Calculated properties

| Crystal | Symmetry | System | expt. | Method | Remark | Result |
|---|---|---|---|---|---|---|
| La₃AlO | Pm3̄m, no. 221 | under +2.25% shear between [110] and [001] | - | HSE06 | - | DOS near EF (about ±0.2 eV) 0.391 states/eV per atom; E_strain 1.541 meV atom⁻¹; shear stress component 0.875 GPa |
| L12 Hf₃Al | - | - | - | r²SCAN | - | C11 178 GPa; C12 80.5 GPa; C44 90.6 GPa |
| double perovskite LiLa₂OsO₆ | - | - | - | r²SCAN | - | mean on-site interatomic force constant (IFC) for Li 48 N/m; mean on-site interatomic force constant (IFC) for La 169 N/m; mean on-site interatomic force constant (IFC) for Os 647 N/m; mean on-site interatomic force constant (IFC) for O 178 N/m |
| BaCuZnP2 | C2/m | - | - | r²SCAN | elastically unstable | C11 109 GPa; C12 33.2 GPa; C13 30.8 GPa; C22 116 GPa; C23 30.0 GPa; C33 114 GPa |
| elemental manganese | Cmcm, no. 63 | - | - | r²SCAN | - | manganese 3d density of states at the Fermi energy per eV per manganese atom 0.40 |
| NaAg₃O₂ | Ibam, no. 72 | - | - | r²SCAN | - | bulk modulus 69 GPa |
| Mg₆Se₅S | P6̄2m, no. 189 | - | - | r²SCAN | - | hole effective mass (harmonic mean over directions) 0.503 m₀ |
| CuAg₂Zn | P4mm, no. 99 | - | - | r²SCAN | - | average partial charge on copper by Bader partitioning -0.04 e; average partial charge on silver by Bader partitioning -0.10 e; average partial charge on zinc by Bader partitioning 0.23 e |
| La₅FeRe₃O₁₆ | P1̄, no. 2 | - | - | r2SCAN+U shifted to the HSE06 gap | - | calculated excess of the optical onset over the energy gap 0.14 eV; threshold energy for direct absorption of 10 per micrometer 2.04 eV; α at 589 nm (direct transitions only) 15 per μm; ideal solar cell efficiency η (thickness L = 0.5 μm, direct absorption) 27.3 % |
| SrCoNb2N4 | Cmcm | - | - | r²SCAN | - | total magnetic moment per atom 0.00 μB/atom |
| Ti₃Nb₂Mn | P2₁/m, no. 11 | - | - | r²SCAN | - | electric field gradient Vzz at Mn -0.80 ×10²¹ V/m²; EFG asymmetry parameter η at the Mn site 0.88; magnitude of e²qQ/h at the Mn site 6.39 MHz; highest zero-field quadrupole resonance frequency of the Mn nuclei 1.72 MHz |
| Heusler Ni₂TaGa | - | (1 1 1) surface, terminated by Ni over Ta | - | r²SCAN | - | electron work function 4.68 eV |
| Bi2Mo3O12 | P21/c | interstitial Bi | - | DD-RSH-CAM | - | charge-state transition level (3+/2+) referenced to the VBM 3.04 eV; charge-state transition level (3+/2+) under the CBM 1.43 eV |
| Y₀.₂₅Pr₀.₇₅VO₃ | Pnma, no. 62 | configurationally random alloy | - | HSE06 | 4f levels left out | calculated Eg 2.55 eV |
| La4Si2O7Se3 | I41/amd | neutral La vacancy, site 16h at 0 0.01 0.33, La-rich | - | r²SCAN | - | ΔEf without atomic relaxation 10.92 eV |
| Co₂RhNi₃Mg₆ | Immm, no. 71 | (001)-plane biaxial strain: -1% | - | GGA-PBEsol | without LO-TO splitting | highest Γ-point phonon frequency 353 1/cm |
| KCoS₂ | P3̄m1, no. 164 | - | - | r²SCAN | - | energy above the convex hull 49 meV atom⁻¹; energy of cohesion 3.67 eV/atom; mass density 3.65 g cm⁻³ |
| Ba₆Ag₅Bi | Immm, no. 71 | - | - | r²SCAN | - | unscreened Drude plasma energy 2.51 eV; smallest principal value of unscreened ħω_p 2.15 eV; lowest plasmon excitation energy 8.77 eV; solar-weighted absorptance of an optically thick sample 53 %; light transmittance τv of a 10 nm layer 41 %; spectral width of the hyperbolic regime 0.00 eV |
| CaAu₅Zn | I4̄m2, no. 119 | (1 0 1) surface, terminated by half a layer of Ca over Au | - | r²SCAN | - | electron work function 3.53 eV |
| Ba2Bi2O2Se3 | C2/m | - | - | r2SCAN+rVV10 | - | bulk modulus 44 GPa |
| ZrRhZnAl | F4̄3m, no. 216 | - | - | r²SCAN | - | CIE L* 74; CIE a* 2; CIELAB b* -5; CIELAB chroma C* 5 |
| MgPd₆In₈ | R3̄, no. 148 | - | - | r²SCAN | - | C11 151 GPa; C12 76.2 GPa; C13 68.4 GPa; C33 205 GPa; C44 42.6 GPa; C14 -0.2 GPa |
| trigonal elemental selenium | P3₁21, no. 152 | - | refractive index 2.78 (trigonal, at 10000 nm, in the basal plane, 300 K, constant from 9 to 23 um), refractive index 3.608 (single crystal, at 1060 nm, along c, 298 K) | r2SCAN+rVV10 shifted to the HSE06 gap | - | ordinary-ray index of refraction at a wavelength of 589 nm 3.75; refractive index for 589 nm light polarised parallel to the c-axis 4.84 |
| clathrate-I Ba₄Au₃Ge₂₀ | - | - | volume 23.32 Å³/atom (diffraction) | r2SCAN+rVV10 | - | atomic volume 23.3 Å3/atom |
| diberyllium carbide | Fm3̄m, no. 225 | Al atom occupying a C lattice site | - | r2SCAN with HSE06 band edges | further charges may be stable | E_ZPL (hole capture, initial charge -1) 1.41 eV; dFC (hole capture, initial charge state -1) 0.44 eV; mean energy of the phonons coupled to hole capture by a centre of charge -1 87 meV; Huang–Rhys factor S (lower bound, hole capture, q = -1) 5.1; classical hole capture barrier (q = -1) 0.53 eV; emission peak energy for radiative hole capture in charge state -1 0.97 eV |
| silicon monoselenide | P2₁/c, no. 14 | temperature: 600, bands: hse06, carriers: holes, doping: 19 | - | phonons at Γ and the response to a field (r2SCAN) | - | static relative permittivity supplied to AMSET 9.0; effective polar phonon frequency in energy units 15 meV |
| Y6O8(O2) | P21/c | - | - | r²SCAN | - | atomic volume 13.3 Å3/atom |
| V₃CrGa₂C₂ | P3m1, no. 156 | - | - | r²SCAN | - | V 3d orbital occupancy per atom 3.9; occupied V 3d band center relative to the Fermi level -2.67 eV; Cr 3d orbital occupancy per atom 5.0; occupied Cr 3d band center relative to the Fermi level -2.69 eV; Ga 4s orbital occupancy per atom 1.1; occupied Ga 4s band center relative to the Fermi level -6.64 eV |
| magnesium zirconium molybdate | Pna2₁, no. 33 | - | - | r²SCAN | - | calculated smallest direct band-gap energy Eg,dir 3.95 eV |
| Rb₂CeYS₄ | P2/m, no. 10 | - | - | r2SCAN+rVV10 | - | electric field gradient Vzz at Y 2.43 ×10²¹ V/m²; EFG asymmetry parameter η at the Y site 0.01 |
| chalcopyrite silver aluminum ditelluride | - | - | - | SCAN | - | formation energy from the elements -0.39 eV/atom |
| K₃Ag₂MnBr₉ | P3̄m1, no. 164 | - | - | r2SCAN+U+rVV10 | - | total magnetic moment per atom 0.00 μB/atom |